According to r2SCAN, Tl₂Pb₂BeO₄ (C2) has a formation energy of -1.3 eV per atom.

According to PBE, CrB-type SrSi (Cmcm) has a formation energy of -0.5 eV per atom. Measurements on SrSi (Cmcm) find a formation enthalpy of -103.4 kJ/mol (powder, 298 K, Knudsen effusion mass spectrometry and weight loss).

At the r2SCAN+rVV10 level, BeHAsO₄·H₂O (P1) shows a formation energy of -1.6 eV per atom.

According to r2SCAN, ZnIn₂I₄ (P2₁) has a formation energy of -0.6 eV per atom.

According to r2SCAN+rVV10, Pb2NbS2 (R3m) has a formation energy of -0.8 eV per atom.

At the PBE level, LiLaO2 (Pnma) shows a formation energy of -2.8 eV per atom.

According to r2SCAN, Ba₇Rh₂O₁₁ (I4/mmm) has a formation energy of -2.3 eV per atom.

At the PBE level, K₂SiAs₂ (Ibam) shows a formation energy of -0.5 eV per atom.

According to PBE, NaGd₂CuS₄ (R3m) has a formation energy of -1.6 eV per atom.

According to r2SCAN, MnIr₃C (Pm3̄m) has a formation energy of 0.2 eV per atom.

According to r2SCAN+D3(BJ)-ATM+SOC, YLiGe (P6₃mc) has a formation energy of -0.8 eV per atom.

According to r2SCAN, Cs₂CuAuF₈ (Immm) has a formation energy of -2.1 eV per atom.

At the r2SCAN+rVV10 level, LiAsH2 (C2) shows a formation energy of -0.1 eV per atom.

According to LDA, LuHgSn (F4̄3m) has a formation energy of -0.3 eV per atom.

At the PBEsol level, HgAs₂O₆ (P3̄1m) shows a formation energy of -1.1 eV per atom.

At the r2SCAN+rVV10 level, LiSb₂As (P4/mmm) shows a formation energy of -0.1 eV per atom.

At the r2SCAN+rVV10 level, Cs2PoBr6 (Fm-3m) shows a formation energy of -1.3 eV per atom.

According to r2SCAN, NaIrIn4 (Fmmm) has a formation energy of -0.2 eV per atom.

According to PBE, Gd8C3S6 (P-31m) has a formation energy of -1.5 eV per atom.

At the r2SCAN level, PtSi₂As₂ (P2₁) shows a formation energy of -0.3 eV per atom.

At the r2SCAN+rVV10 level, B2 VRu (Pm-3m) shows a formation energy of -0.3 eV per atom.

At the r2SCAN level, La₁₁Co₅Zn₃ (Cm) shows a formation energy of 0.0 eV per atom.

According to PBEsol, MgGeS3 (R-3) has a formation energy of -0.7 eV per atom.

According to r2SCAN, Ba₂CuScO₄ (P4/mmm) has a formation energy of -2.8 eV per atom.

At the r2SCAN level, NaCaCu₂Ge₂ (P3̄m1) shows a formation energy of -0.2 eV per atom.

According to r2SCAN, PdAl (P2₁3) has a formation energy of -0.9 eV per atom. Experiment gives PdAl (phase not stated) a formation enthalpy of -180 kJ/mol, or -0.95 eV/atom.

At the r2SCAN level, Li₈B₁₈O (P3̄m1) shows a formation energy of -0.4 eV per atom.

According to PBE, marcasite-type iron diselenide (Pnnm) has a formation energy of -0.4 eV per atom. In the lab, it shows a formation enthalpy of -108.7 kJ/mol (298 K).

At the r2SCAN level, NdNi₂As₂ (P4/nmm) shows a formation energy of -0.9 eV per atom.

According to r2SCAN+rVV10, RbScSe2 (C2/c) has a formation energy of -1.7 eV per atom.

At the PBEsol level, MgZn3Se4 (I-42m) shows a formation energy of -0.8 eV per atom.

According to r2SCAN+rVV10, K₂PdBrF₃ (Amm2) has a formation energy of -2.1 eV per atom.